orthorhombic CeZn3 in Pnma
functional: DFT-r2SCAN
energy above hull: 6 meV/atom
cohesive energy: 2.43 eV/atom
states at Fermi level: 0.94 per eV per atom
unenhanced Sommerfeld coefficient: 8.80 mJ/(mol K²)
density: 7.24 g/cm³

hexagonal Sc6RuSe2 in P-62m
functional: PBEsol+DMFT
electronic heat capacity coefficient γ: 17.613 mJ/(mol K²)

monoclinic La3Al2Sn4 in C2/m
functional: DFT-r2SCAN
energy above hull: 66 meV/atom
cohesive energy: 4.19 eV/atom
states at Fermi level: 0.49 per eV per atom
unenhanced Sommerfeld coefficient: 10.53 mJ/(mol K²)
density: 6.31 g/cm³
formation energy with spin-orbit coupling: -0.637 eV/atom

orthorhombic Ni2GaO2(BO3) in Pbam
functional: r2SCAN+U
vibrational entropy (50 K): 4.5 J/(mol K)
vibrational entropy (100 K): 24.3 J/(mol K)
vibrational entropy (200 K): 81.9 J/(mol K)
vibrational entropy (298 K): 135.9 J/(mol K)
vibrational entropy (600 K): 261.0 J/(mol K)
vibrational entropy (1000 K): 367.2 J/(mol K)

tetragonal VAu in P4/nmm
functional: PBEsol+DMFT
electronic heat capacity coefficient γ: 14.812 mJ/(mol K²)

Co–Si–B metallic glass (75 at.% Co, 15 at.% Si and 10 at.% B)
functional: DFT-r2SCAN
remark: a learned potential made the glass; some cells are partly ordered
vibrational entropy at 300 K: 3.08 k_B per atom
zero-point energy: 46.4 meV/atom

CaAgCuCl4 in Pnma
functional: PET-MAD, harmonic, at constant volume, on a structure that the potential relaxed and DFT didn't
harmonic heat capacity at 298 K by a learned potential: 166.6 J/(mol K)

orthorhombic VGe2 (vanadium digermanide) in Fddd
functional: DFT-r2SCAN
energy above hull: 129 meV/atom
cohesive energy: 4.24 eV/atom
states at Fermi level: 0.44 per eV per atom
unenhanced Sommerfeld coefficient: 3.09 mJ/(mol K²)
density: 7.41 g/cm³

cubic TaHfWMo in F-43m
functional: PBEsol+DMFT
electronic heat capacity coefficient γ: 11.064 mJ/(mol K²)

monoclinic Ba3Mg2Zn4 in C2/m
functional: DFT-r2SCAN
energy above hull: 28 meV/atom
cohesive energy: 1.87 eV/atom
states at Fermi level: 0.61 per eV per atom
unenhanced Sommerfeld coefficient: 12.96 mJ/(mol K²)
density: 4.31 g/cm³

monoclinic SnMoO2 in P2/c
functional: r2SCAN+U
energy above hull: 75 meV/atom
states at Fermi level: 0.12 per eV per atom
unenhanced Sommerfeld coefficient: 1.12 mJ/(mol K²)
density: 6.75 g/cm³
formation energy with spin-orbit coupling: -1.493 eV/atom

rhombohedral Hf2MoFe3 in R-3m
functional: DFT-r2SCAN
energy above hull: 87 meV/atom
cohesive energy: 5.54 eV/atom
states at Fermi level: 0.67 per eV per atom
unenhanced Sommerfeld coefficient: 9.54 mJ/(mol K²)
density: 11.21 g/cm³
formation energy with spin-orbit coupling: -0.150 eV/atom

tetragonal SrTaIr2Al in I-4m2
functional: DFT-r2SCAN
energy above hull: 53 meV/atom
cohesive energy: 6.19 eV/atom
states at Fermi level: 0.67 per eV per atom
unenhanced Sommerfeld coefficient: 7.90 mJ/(mol K²)
density: 11.25 g/cm³
formation energy with spin-orbit coupling: -0.666 eV/atom

tetragonal Fe5Ge7 in I4mm
functional: PBEsol+DMFT
electronic heat capacity coefficient γ: 79.82 mJ/(mol K²)

orthorhombic Sc7SiS5 in Cmcm
functional: DFT-r2SCAN
energy above hull: 15 meV/atom
cohesive energy: 5.45 eV/atom
states at Fermi level: 0.63 per eV per atom
unenhanced Sommerfeld coefficient: 19.2 mJ/(mol K²)
density: 3.48 g/cm³

orthorhombic HfZr2TiN2 in Amm2
functional: PBEsol+DMFT
electronic heat capacity coefficient γ: 7.848 mJ/(mol K²)

HfCoGe in Pnma, +2.4% biaxial strain in the (001) plane
functional: PBEsol+DMFT
electronic heat capacity coefficient γ: 7.263 mJ/(mol K²)

SrPt4Tl in F-43m
functional: DFT-r2SCAN
energy above hull: 0.0 meV/atom
cohesive energy: 5.07 eV/atom
states at Fermi level: 0.29 per eV per atom
unenhanced Sommerfeld coefficient: 4.08 mJ/(mol K²)
density: 15.43 g/cm³
formation energy with spin-orbit coupling: -0.586 eV/atom

orthorhombic Pt2RhGe in Fmmm
functional: r2SCAN, harmonic
ratio of the lowest phonon gap's upper edge to its lower (1 if there is no gap) by r2SCAN: 1.17
zero-point energy by r2SCAN: 25.5 meV per atom
vibrational entropy at 298 K by r2SCAN: 154.8 J/(mol K)

tetragonal La2Ir4GeSb3 in P-4m2
functional: DFT-r2SCAN
energy above hull: 27 meV/atom
cohesive energy: 5.56 eV/atom
states at Fermi level: 0.58 per eV per atom
unenhanced Sommerfeld coefficient: 13.7 mJ/(mol K²)
density: 11.73 g/cm³
formation energy with spin-orbit coupling: -0.756 eV/atom

tetragonal Ti2Co in I4/mmm
functional: PBEsol+DMFT
electronic heat capacity coefficient γ: 10.116 mJ/(mol K²)
experimental value: Ti2Co (Fd-3m): Sommerfeld coefficient = 5.85 mJ/(mol K²) (by heat capacity, on a single crystal)

monoclinic TeBr in C2/m
functional: r2SCAN+rVV10, harmonic, at constant volume
harmonic heat capacity at 298 K by r2SCAN: 48.8 J/(mol K)

trigonal RbMoTeO6 in P312, -0.5% uniaxial strain along [0001]
functional: PBEsol+DMFT
electronic heat capacity coefficient γ: 7.533 mJ/(mol K²)

TaBSe in R-3m
functional: r2SCAN+rVV10
energy above hull: 0.0 meV/atom
cohesive energy: 6.66 eV/atom
states at Fermi level: 0.16 per eV per atom
unenhanced Sommerfeld coefficient: 1.14 mJ/(mol K²)
density: 9.97 g/cm³
formation energy with spin-orbit coupling: -0.878 eV/atom